DFT results

## LiAg4SbO4 (space group P2/c)
r²SCAN+rVV10 results
width of the transparency window above the lowest plasmon: 0.21 eV
bandwidth of hyperbolic dispersion: 1.07 eV
C*_ab: 12
CIE L*: 47
a* value: -2
CIELAB b*: -12

## strontium metaniobate (space group P-3)
HSE results
optical dielectric constant: 3.72
min. optical phonon freq. (Γ point): 119 cm^-1
ω_max(Γ) with LO–TO splitting: 818 cm^-1

## configuration 362082 of the (+1 F, +2 H, −1 O) defect with charge +1 in m-HfO2
PBEsol results
energy relative to the initial configuration: -0.62 eV

## Li3Mn4O7 (space group R3)
r²SCAN+U results
largest atom-resolved magnetic moment: 4.12 Bohr magnetons
volume magnetization μ_0M: 1.53 T
E(lowest non-FM order) − E(FM): 12 meV per magnetic atom

## SnF2 (space group Fm-3m)
r²SCANh results
calculated smallest direct band-gap energy E_g,dir: 4.44 eV
calculated band gap in the presence of spin-orbit coupling: 4.25 eV
ρ: 5.29 g cm⁻³
decomposition energy ΔE_d (compound minus competing phases): 161 meV per atom
experiment: SnF2 (monoclinic, C2/c): density 4.8749 g/cm³ (single crystal, 293 K, buoyancy)

## alpha-Fe2O3 (space group R-3c), double counting: following, kelvin: 600
PBEsol+DMFT at 600 K, paramagnetic results
band gap of the paramagnetic state from DMFT: 4.0 eV
largest long-lived local moment of the paramagnet along a single axis from dynamical mean-field theory: 4.7 Bohr magnetons
largest equal-time local moment along one axis in DMFT: 4.73 Bohr magnetons
experiment: Fe2O3 (α, R-3c): band gap 2.2 eV (pure)

## ThSbSe (space group P4/nmm)
r²SCAN results
ρ: 8.90 g cm⁻³
cohesive energy: 5.12 eV per atom
density of states at the Fermi level: 0.44 per eV per atom

## AgO4I (space group I-42m), (100) face, t_film = 5.2 Å
GGA-PBEsol results
mean nearest-neighbour distance: 1.886 Å
slab thickness d between the centres of the outermost atoms: 4.634 Å
minimum interatomic distance: 1.801 Å

## Rb2P3 (space group Fmmm)
DD-r²SCANH with spin-orbit coupling results
smallest vertical gap relative to the band gap E_g, both from DD-r2SCANH: 0.00 eV

## titanium monoaluminide (space group P2/m)
GGA-PBEsol results
Debye temperature Θ_D from the average sound velocity: 528.0 K

## Be2(BO3)(ClO2) (space group C2)
HSE results
calculated band gap: 5.30 eV

## CaPt3S4 (space group Pm-3n)
r²SCAN results
magnetization M: 0.00 μB/atom

## zinc monoselenide, +2.4% biaxial strain in (001), no Poisson relaxation
HSE06@PBE results
calculated minimum direct band gap: 2.082 eV
experiment: unstrained ZnSe (cubic, F-43m): band gap 2.67 eV (300 K)

## wurtzite boron monoarsenide
GGA-PBEsol results
bulk modulus K: 141 GPa
experiment: BAs (zinc blende, F-43m): bulk modulus 148 GPa

## NiMnO3 (space group P-31c), transition: Néel
r²SCAN+U fit to orders results
mean-field Néel temperature T_N from energy mapping: 283 K
Weiss temperature θ from a fit to spin-configuration energies: -134 K
magnon band width W_mag (fit to spin configurations): 78 meV
magnon velocity v_m by energy-mapping analysis: 13.5 km s⁻¹

## LaPt2Si2 (space group P4/nmm)
r²SCAN results
E_f: -1.19 eV per atom